Simulation summary

| formula | symmetry | case | theory | remark | result | measured |
|---|---|---|---|---|---|---|
| K3SiSe3 | C2/m | - | r²SCAN+rVV10 shifted to the HSE06 gap | - | direct absorption edge (α = 1 μm⁻¹) 3.77 eV; theoretical energy difference ΔE (absorption onset minus band gap) 0.11 eV; direct absorption edge (α = 10 μm⁻¹) 4.13 eV; absorption coefficient at 589 nm from direct transitions 0.00 per μm; ideal solar conversion efficiency of a 0.5 micron thick PV cell without phonon-assisted absorption 0.3 % | - |
| Ba6Te3Se2S | C2/m | - | r²SCAN+rVV10 and r²SCAN | - | Fröhlich polaron coupling constant for holes 2.34; polaronic binding energy of a hole 51 meV; hole polaron effective mass 1.1 m_e; average ħω_LO 21 meV | - |
| CsYTe3O8 | R-3 | - | r²SCAN+D3 | - | average volume per atom 17.1 Å³ per atom | volume 17.48 Å³/atom (298 K, diffraction) |
| L12 FeNi3 | Pm-3m | - | r²SCAN | - | ρλ product 8.2 10⁻¹⁶ Ω m²; ρλ along the best axis 8.2 10⁻¹⁶ Ω m²; resistivity scaling figure of merit ρ0 × λ (worst axis) 8.2 10⁻¹⁶ Ω m²; current spin polarization (I_maj − I_min)/(I_maj + I_min) 71 % | - |
| CeThIr2P2 | P-3m1 | 193Ir Mössbauer spectrum | r²SCAN | - | Ir Mössbauer isomer shift with respect to iridium metal 0.64 mm/s | - |
| TaRhSi | Pnma | free holes | r²SCAN with spin–orbit coupling | The undoped crystal's own electrons and holes change the coefficient by 10 μV/K or more up to 10²¹ per cm³ at 300 K, up to 10²¹ at 600 K and up to 10²¹ at 900 K, and the second set's often at heavier doping and lower temperature too. Those values hang on the overlap, and on giving electrons and holes the same relaxation time. HSE06 gives these bands no gap | thermopower S with 1e+18 carriers/cm³ at room temperature 12 μV/K; thermopower S with 1e+19 carriers/cm³ at room temperature 12 μV/K; thermopower S with 1e+20 carriers/cm³ at room temperature 13 μV/K; thermopower S with 1e+21 carriers/cm³ at room temperature 11 μV/K | - |
| Ag2CuAu3I8 | C2 | - | r²SCAN | - | density ρ 6.495 g cm⁻³; average nearest-neighbor distance ⟨dNN⟩ 2.699 Å; length of lattice vector a 8.808 Å; cell length b 12.41 Å; c-axis length 8.821 Å; conventional unit-cell parameter β 90.17 degrees | - |
| MoCoB(1 0 1) | Pnma | spin-restricted | r²SCAN | - | specific surface energy 3.80 J/m^2 | - |